DFT results

RbKO2 (space group C2/m, No. 12), (2+2) SL by WC -> volume 19.7 Å³ per atom
Sr3SnSe4 (space group Cmmm, No. 65) by PET-OMAD-S (machine-learned potential) -> volume 29.1 Å³ per atom
Mn3Sn (space group P63/mmc, No. 194) by PBE -> volume 14.3 Å³ per atom; vs expt.: volume 15.77 Å³/atom (diffraction)
Ga3AlP2As2 (space group Pm) by PET-OMat-S (machine-learned potential) -> volume 22.2 Å³ per atom
ZrGeTe (space group P4/nmm, No. 129) by MS0 -> volume 21.3 Å³ per atom; vs expt.: volume 21.42 Å³/atom (diffraction)
Hf2Ta3NbC6 (space group P-3m1) by SevenNet-l3i5 (machine-learned potential) -> volume 11.7 Å³ per atom
L21 Co2FeSi by revPBE -> volume 11.3 Å³ per atom
ZrTi5Pt4Ni2 (space group Pm, No. 6) by r2SCAN -> volume 15.8 Å³ per atom
Sr2ZnO2Br2 (space group C2/m), -0.5% biaxial strain in the (100) plane by MACE-MPA-0 (machine-learned potential) -> volume 22.2 Å³ per atom
LuGe (space group Cmcm) by PBEsol -> volume 20.4 Å³ per atom
TaNi2Os (space group P4/mmm) by r2SCAN -> volume 13.1 Å³ per atom
Ir2PtCo3 (space group P4/mmm, No. 123) by r2SCAN (remark: doubtful) -> volume 13.2 Å³ per atom
tetragonal YC2 (space group I4/mmm, No. 139), uniaxially strained by -2% along [110] by HISS -> volume 13.6 Å³ per atom; vs expt.: unstrained YC2 (I4/mmm): volume 13.95 Å³/atom (diffraction)
Co3AlS4 (space group I-42m, No. 121) by r2SCAN -> volume 18.3 Å³ per atom
Chevrel phase InMo6Se8 (space group R-3) by r2SCAN -> volume 21.7 Å³ per atom
CuAl2SbO6 (space group I41/amd) by r2SCAN+rVV10 -> volume 10.9 Å³ per atom
La6FeRuBi2 (space group R3m) by HSE06 -> volume 30.7 Å³ per atom
Ca3Cu2O4Cl2 (space group I4/mmm), +1% biaxial strain in the (100) plane by PET-OMat-S (machine-learned potential) -> volume 15.1 Å³ per atom
W3Pd2 (space group I4/mmm, No. 139), +1% (110) biaxial strain by PBEsol -> volume 15.1 Å³ per atom
Hf4GaAlN2 (space group P-6m2, No. 187) by r2SCAN+SOC -> volume 15.5 Å³ per atom
Sr15Cu8SnO24 (space group P1, No. 1) by r2SCAN+U -> volume 14.5 Å³ per atom
KGdSiTe4 (space group P21, No. 4) by r2SCAN+rVV10 -> volume 34.4 Å³ per atom
NaCaFeAmO6 (space group F-43m) by r2SCAN+U -> volume 12.8 Å³ per atom
CoAgGaSe2S (space group P1) by r2SCAN (remark: not the ground state) -> volume 22.6 Å³ per atom